DFT (r2SCAN) predicts that a ZnIr₂S₄(110) slab (space group Fd3̄m, No. 227) (top layer ZnIrS₂, then S, from the bulk band edges) has a surface ionization energy of 5.54 eV.
r2SCAN+U predicts that a Sr₂Ti₆O₁₃(001) slab (space group C2/m, No. 12) (top layer Sr (out of SrTi), then O, from the bulk band edges) has a surface ionization energy of 2.74 eV.
hybrid DFT (HSE06) predicts that an antiferrodistortive SrTiO₃(100) slab (top layer O, then SrTiO, from the bulk band edges) has a surface ionization energy of 7.11 eV. When SrTiO3 (cubic perovskite, Pm-3m) is measured, the surface ionisation energy is 7.5 eV ((001) face, photoelectron spectroscopy).
r2SCAN+rVV10 predicts that a MgIn₂SnAs₄(110) slab (space group I4̄2m, No. 121) (top layer In₂As₂, then MgSnAs₂, from the bulk band edges) has a surface ionization energy of 5.35 eV.
DFT (LDA) gives the (100) surface of ZrTi2GeO8 (space group Cmm2) (9.7 Å film) a surface ionization energy of 7.70 eV.
hybrid DFT (HSE06) gives a K₆Co₂O₅(111) slab (space group P4₂/mnm, No. 136) (top layer K, then K and 2 K, from the bulk band edges) a surface ionization energy of 2.51 eV.
hybrid DFT (HSE06) predicts that a LaTaON₂(010) slab (space group Fmmm, No. 69) (top layer La₂N₂, then O, from the bulk band edges) has a surface ionization energy of 2.95 eV.
r2SCAN+rVV10 predicts that a Cd₄TeSe₂S(102) slab (space group I4̄2m, No. 121) has a surface ionization energy of 5.87 eV.
hybrid DFT (HSE06) predicts that a Sn₃(PO₄)₂(001) slab (space group P2₁/c, No. 14) (top layer Sn, then O, from the bulk band edges) has a surface ionization energy of 6.33 eV.
hybrid DFT (HSE06) predicts that the (010) surface of Ba2MnSi2O7 (space group C2/c) (ending in 2 Ba over 2 O, from the bulk band edges) has a surface ionization energy of 3.62 eV.
hybrid DFT (HSE06) predicts that a SmBO₃(010) slab (space group P1̄, No. 2) (top layer O, then O and Sm, from the bulk band edges) (remark: 4f levels left out) has a surface ionization energy of 6.95 eV.
r2SCAN+rVV10 gives an Ag₂HgGeTeS₃(110) slab (space group Cm, No. 8) (top layer half a plane of Hg, then Te, from the bulk band edges) a surface ionization energy of 5.04 eV.